Computed values

[r²SCAN] SrSn₂O₃ (#62): crystal density = 5.52 g/cm^3, E_hull (compound itself excluded from the hull) = 173 meV atom⁻¹, cohesive energy (E_coh) = 4.67 eV per atom
[r2SCAN+rVV10] Bi₂In₂Te₅ (#164): crystal density = 7.28 g/cm^3, E_hull (compound itself excluded from the hull) = 31 meV atom⁻¹, cohesive energy (E_coh) = 2.86 eV per atom, D(E_F) = 0.29 per eV per atom
[r²SCAN] Sc₄NiPd₂Zn (#166): crystal density = 6.133 g/cm^3, average nearest-neighbor distance = 2.779 angstrom, unit-cell edge length a = 4.629 angstrom, c-axis length = 22.62 angstrom, mean distance d_avg of the 8 nearest atoms from the Ni site = 2.787 angstrom
[HSE06] Ba₂TlVO₆ (#225): crystal density = 7.532 g/cm^3, average nearest-neighbor distance = 2.116 angstrom, unit-cell edge length a = 8.203 angstrom, mean distance d_avg of the 6 nearest atoms from the V site = 1.875 angstrom
[r²SCAN] Hf₂ZrP (#63): crystal density = 10.26 g/cm^3, E_hull (compound itself excluded from the hull) = 2 meV atom⁻¹, cohesive energy (E_coh) = 6.34 eV per atom, D(E_F) = 0.61 per eV per atom
[r²SCAN] Ag7Al3 (Amm2): crystal density = 8.39 g/cm^3, E_hull (compound itself excluded from the hull) = 17 meV atom⁻¹, cohesive energy (E_coh) = 3.13 eV per atom, D(E_F) = 0.272 per eV per atom
[r²SCAN] SrAg₅Bi₃ (#63): crystal density = 9.05 g/cm^3, E_hull (compound itself excluded from the hull) = 133 meV atom⁻¹, cohesive energy (E_coh) = 2.66 eV per atom, D(E_F) = 0.22 per eV per atom
[r²SCAN] Fe₂Pt₃ (#43): crystal density = 16.00 g/cm^3, E_hull (compound itself excluded from the hull) = 86 meV atom⁻¹, cohesive energy (E_coh) = 5.51 eV per atom, D(E_F) = 0.65 per eV per atom
[r2SCAN+U] Na₂Mn₃O₇ (#2): crystal density = 3.91 g/cm^3, E_hull (compound itself excluded from the hull) = -57 meV atom⁻¹
[r2SCAN+rVV10] amorphous Sn–Sb–Se (6 at.% Sn, 59 at.% Sb and 35 at.% Se) (remark: a learned potential made the glass): mass per unit volume = 5.754 g/cm^3, Young's modulus E = 26.215 GPa, average number of nearest neighbors per atom = 2.903, bond length averaged over all bonds = 2.789 angstrom, formation energy per atom (E_form) = -0.060 eV per atom
[r²SCAN] U2Rh2Sn (P4/mbm): crystal density = 12.6 g/cm^3
[r²SCAN] MnCo₃Ge₂ (#164), no spin: crystal density = 9.33 g/cm^3, cohesive energy (E_coh) = 3.98 eV per atom, D(E_F) = 1.20 per eV per atom
[rev-vdW-DF2] Nd₂CF₂ (#164): crystal density = 6.70 g/cm^3, E_hull (compound itself excluded from the hull) = -10 meV atom⁻¹
[HSE06] Zr₂TiPt₃GeSi₂ (#44): crystal density = 9.523 g/cm^3, average nearest-neighbor distance = 2.561 angstrom, unit-cell edge length a = 4.261 angstrom, length of lattice vector b = 12.80 angstrom, c-axis length = 6.037 angstrom, mean Ti–neighbor distance (4 nearest neighbors) = 2.543 angstrom
[r2SCAN+U] ZnVF5 (C2/c) (remark: elastically unstable): crystal density = 4.02 g/cm^3
[HSE06] La₂InN (#63): crystal density = 6.94 g/cm^3, E_hull (compound itself excluded from the hull) = 49 meV atom⁻¹
[r²SCAN] amorphous Co50Ni22Nb14Si14 (remark: a learned potential made the glass): mass per unit volume = 8.309 g/cm^3, formation energy per atom (E_form) = -0.105 eV per atom
[r²SCAN] D022 HfGa3 (I4/mmm): crystal density = 9.59 g/cm^3, E_hull (compound itself excluded from the hull) = -37 meV atom⁻¹, cohesive energy (E_coh) = 4.13 eV per atom, D(E_F) = 0.24 per eV per atom
[r2SCAN+rVV10] amorphous indium zinc aluminum oxide (Zn/(In+Zn+Al) = 0.11, Al/(In+Zn+Al) = 0.1) (remark: a learned potential made the glass): volumetric mass density = 6.51 g/cm^3
[r2SCAN+U] CdNi₂O₄ (#141): crystal density = 6.35 g/cm^3, E_hull (compound itself excluded from the hull) = 29 meV atom⁻¹
[r2SCAN+rVV10] amorphous Si39Se50Te11 (remark: a learned potential made the glass): mass per unit volume = 3.429 g/cm^3, Young's modulus E = 18.817 GPa, average number of nearest neighbors per atom = 2.780, bond length averaged over all bonds = 2.339 angstrom, formation energy per atom (E_form) = -0.278 eV per atom
[r²SCAN] Tl₃InO₆ (#206): crystal density = 9.48 g/cm^3, E_hull (compound itself excluded from the hull) = 0 meV atom⁻¹, cohesive energy (E_coh) = 3.62 eV per atom
[r2SCAN+rVV10] SnGeSiS₆ (#14): crystal density = 3.24 g/cm^3, E_hull (compound itself excluded from the hull) = 16 meV atom⁻¹, cohesive energy (E_coh) = 3.96 eV per atom
[r2SCAN+rVV10] BAsO3 (P-3): crystal density = 3.19 g/cm^3, cohesive energy (E_coh) = 5.42 eV per atom
[r²SCAN] Zr₃Sb₂N₂ (#166): crystal density = 6.92 g/cm^3, E_hull (compound itself excluded from the hull) = 157 meV atom⁻¹, D(E_F) = 0.30 per eV per atom
[r2SCAN+U] CuMoF₅ (#2): crystal density = 4.35 g/cm^3, E_hull (compound itself excluded from the hull) = 32 meV atom⁻¹
[r²SCAN] Na3TeH (Pm-3m): crystal density = 3.141 g/cm^3, average nearest-neighbor distance = 2.550 angstrom, unit-cell edge length a = 4.709 angstrom, mean distance d_avg of the 2 nearest atoms from the Na site = 2.355 angstrom [observed: a = 4.763 Å (cubic antiperovskite, 300 K, synchrotron powder XRD)]
[r2SCAN+rVV10] amorphous Y41Zr38Hf21 oxide (remark: a learned potential made the glass): volumetric mass density = 6.18 g/cm^3
[r²SCAN] PbSc₂S₄ (#62): crystal density = 4.65 g/cm^3, E_hull (compound itself excluded from the hull) = -5 meV atom⁻¹, cohesive energy (E_coh) = 4.99 eV per atom [observed: PbSc2S4 (orthorhombic): density 4.711 g/cm³ (X-ray density)]
[r²SCAN] LaBiMnO₆ (#163): crystal density = 6.64 g/cm^3, E_hull (compound itself excluded from the hull) = 16 meV atom⁻¹, cohesive energy (E_coh) = 5.07 eV per atom
[r²SCAN] perovskite bismuth indate (#33): crystal density = 8.73 g/cm^3, cohesive energy (E_coh) = 4.18 eV per atom
[r²SCAN] Y₁₅ThO₂₄ (#148): crystal density = 5.35 g/cm^3, E_hull (compound itself excluded from the hull) = 27 meV atom⁻¹, cohesive energy (E_coh) = 7.24 eV per atom